crystal, space group, functional, result, measured
ordered Sr₀.₂₅Ca₀.₇₅RuO₃, Pm, r2SCAN, shear modulus 81.5 GPa; Young's modulus 214 GPa; Poisson ratio 0.31; density 5.78 g/cm³; hydrostatic bulk modulus 193 GPa; universal anisotropy index 0.39, -
Ba₂Pd₆PtSb, C2/m, r2SCAN, shear modulus 31.3 GPa; Young's modulus 82.8 GPa; Poisson ratio 0.32; density 8.95 g/cm³; hydrostatic bulk modulus 73.9 GPa; universal anisotropy index 0.41, -
MgPdTe₂, P4/mmm, r2SCAN+rVV10, shear modulus 31 GPa; Young's modulus 82 GPa, -
MnPS3, C2/m, r2SCAN+rVV10, shear modulus 19.3 GPa; Young's modulus 48.3 GPa; Poisson ratio 0.25; density 2.96 g/cm³; hydrostatic bulk modulus 26.4 GPa; universal anisotropy index 4.2, -
Sc2MgPd4Zn, R-3m, r2SCAN, shear modulus 26.5 GPa; Young's modulus 74.1 GPa; Poisson ratio 0.40; density 7.71 g/cm³; hydrostatic bulk modulus 122 GPa; universal anisotropy index 3.0, -
TiMoCo₂Ge₂, I4̄2d, r2SCAN+rVV10, shear modulus 106 GPa; Young's modulus 269 GPa, -
CaLa₁₂In₃, P4/mmm, r2SCAN, shear modulus 16.7 GPa; Young's modulus 42.1 GPa; Poisson ratio 0.26; density 6.22 g/cm³; hydrostatic bulk modulus 29.4 GPa; universal anisotropy index 0.58, -
Sc₃S₂, R3̄m, r2SCAN, shear modulus 54 GPa; Young's modulus 134 GPa, -
disilicon dinitride oxide, Cmc2₁, r2SCAN, shear modulus 102 GPa; Young's modulus 244 GPa; Poisson ratio 0.20; density 2.80 g/cm³; hydrostatic bulk modulus 134 GPa; universal anisotropy index 0.60, "shear modulus = 90.6 GPa (polycrystal, 100% dense, ultrasonic pulse-echo overlap and resonance), Young's modulus = 220 GPa (ceramic, hot-pressed), Poisson's ratio = 0.2 (polycrystal, 100% dense, ultrasonic pulse-echo overlap and resonance), density = 2.84 g/cm³ (sinoite, calculated density)"
Ta₂VFe₃, R3̄m, r2SCAN, shear modulus 90.7 GPa; Young's modulus 237 GPa; Poisson ratio 0.31; density 11.7 g/cm³; hydrostatic bulk modulus 206 GPa; universal anisotropy index 0.44, -
K₂HgSnSe₄, I4̄2m, r2SCAN, shear modulus 13 GPa; Young's modulus 33 GPa, -
antiperovskite Ca₃BiN, -, r2SCAN+rVV10, shear modulus 53 GPa; Young's modulus 124 GPa, -
Li5NAt2, Immm, r2SCAN, shear modulus 12.5 GPa; Young's modulus 31.7 GPa; Poisson ratio 0.27; density 4.46 g/cm³; hydrostatic bulk modulus 22.3 GPa; universal anisotropy index 1.2, -
double perovskite barium nickel tungstate, -, r2SCAN+U, shear modulus 76.7 GPa; Young's modulus 196 GPa; Poisson ratio 0.27; density 7.70 g/cm³; hydrostatic bulk modulus 145 GPa; universal anisotropy index 0.28, -
Ge(TeO₃)₂, P2₁/c, r2SCAN, shear modulus 25 GPa; Young's modulus 62 GPa, -
C₂₆H₂₀O₄, P1̄, r2SCAN+rVV10, shear modulus 5.2 GPa; Young's modulus 13.6 GPa; Poisson ratio 0.31; density 1.41 g/cm³; hydrostatic bulk modulus 11.6 GPa; universal anisotropy index 3.9, -
ordered GeTe₀.₅Se₀.₅, Pm, r2SCAN+rVV10, shear modulus 24.9 GPa; Young's modulus 61.3 GPa; Poisson ratio 0.23; density 5.73 g/cm³; hydrostatic bulk modulus 34.0 GPa; universal anisotropy index 3.6, "GeTe0.5Se0.5 (alloy, R3m): bulk modulus = 43 GPa (synchrotron powder XRD in a diamond anvil cell)"
Zr4CoC2, Cmcm, r2SCAN, shear modulus 99.0 GPa; Young's modulus 246 GPa; Poisson ratio 0.24; density 6.76 g/cm³; hydrostatic bulk modulus 160 GPa; universal anisotropy index 0.07, -
AlNbO₃, P6̄m2, r2SCAN, shear modulus 139 GPa; Young's modulus 352 GPa, -
ErCo4B, P6/mmm, r2SCAN, shear modulus 78.3 GPa; Young's modulus 204 GPa; Poisson ratio 0.30; density 9.47 g/cm³; hydrostatic bulk modulus 172 GPa; universal anisotropy index 0.08, -
IrGa₂Ge, Cmcm, r2SCAN, shear modulus 45.1 GPa; Young's modulus 121 GPa; Poisson ratio 0.34; density 10.3 g/cm³; hydrostatic bulk modulus 124 GPa; universal anisotropy index 2.0, -
MgTi₂O₄, P1, r2SCAN+U, shear modulus 57.0 GPa; Young's modulus 153 GPa; Poisson ratio 0.35; density 3.91 g/cm³; hydrostatic bulk modulus 166 GPa; universal anisotropy index 1.1, "MgTi2O4 (spinel, Fd-3m): density = 4.05 g/cm³ (pycnometry)"
magnesium monoxide, P3m1, r2SCAN, shear modulus 52.2 GPa; Young's modulus 137 GPa; Poisson ratio 0.32; density 2.82 g/cm³; hydrostatic bulk modulus 125 GPa; universal anisotropy index 0.03, "MgO (Fm-3m): bulk modulus = 159.9 GPa (isothermal, acoustic); MgO (NaCl type, Fm-3m): Young's modulus = 310 GPa (polycrystal); MgO (periclase, Fm-3m): shear modulus = 129.4 GPa (298 K, Voigt-Reuss-Hill average), density = 3.6 g/cm³ (298 K); MgO (rock salt, Fm-3m): Poisson's ratio = 0.185 (300 K, Hill average of single-crystal constants, ultrasonic pulse)"
Ag₄CuF₅, I4/m, r2SCAN, shear modulus 24 GPa; Young's modulus 64 GPa, -